DFT results

LiBH4 (Ama2) by r2SCAN meta-GGA -> bandgap pressure coefficient α_P -185 meV/GPa, calculated dE_g/d ln V 3.37 eV, calculated V(∂E_g^dir/∂V) 2.02 eV, incompressibility K 18.3 GPa; vs lab value: LiBH4 (Pnma): bulk modulus = 14.5 GPa
CrWO3 (P21/c) by r2SCAN+U -> bandgap pressure coefficient α_P 17.9 meV/GPa, calculated dE_g/d ln V -3.06 eV, calculated V(∂E_g^dir/∂V) -3.17 eV, d ln μ/d ln V of the magnetic moment μ 0.52, incompressibility K 171 GPa
TlFeBr4 (Pnna, No. 52) by r2SCAN+U+rVV10 -> bandgap pressure coefficient α_P -218 meV/GPa, calculated dE_g/d ln V 3.30 eV, calculated V(∂E_g^dir/∂V) 3.30 eV, d ln μ/d ln V of the magnetic moment μ 0.06, incompressibility K 15.1 GPa
CuGaTeS (I2_12_12_1, No. 24) by r2SCAN meta-GGA -> bandgap pressure coefficient α_P 46.7 meV/GPa, calculated dE_g/d ln V -3.11 eV, calculated V(∂E_g^dir/∂V) -3.11 eV, incompressibility K 66.5 GPa
ZnP2 (Pna2_1, No. 33) by r2SCAN meta-GGA -> bandgap pressure coefficient α_P -15.7 meV/GPa, calculated dE_g/d ln V 1.21 eV, calculated V(∂E_g^dir/∂V) -0.02 eV, incompressibility K 77.2 GPa; vs lab value: ZnP2 (P43212): bulk modulus = 62.91 GPa (listed as experimental)
LiCd4Ge5O14(OH) (P-1, No. 2) by r2SCAN meta-GGA -> bandgap pressure coefficient α_P 19.9 meV/GPa, calculated dE_g/d ln V -1.72 eV, calculated V(∂E_g^dir/∂V) -1.80 eV, incompressibility K 86.5 GPa
ZrCoAs (F-43m) by r2SCAN meta-GGA -> bandgap pressure coefficient α_P 5.1 meV/GPa, calculated dE_g/d ln V -0.83 eV, calculated V(∂E_g^dir/∂V) -1.76 eV, incompressibility K 163 GPa
ordered Cs0.75Na0.25Pb (Cmcm, No. 63) by r2SCAN meta-GGA -> bandgap pressure coefficient α_P -153 meV/GPa, calculated dE_g/d ln V 1.76 eV, calculated V(∂E_g^dir/∂V) 1.02 eV, incompressibility K 11.5 GPa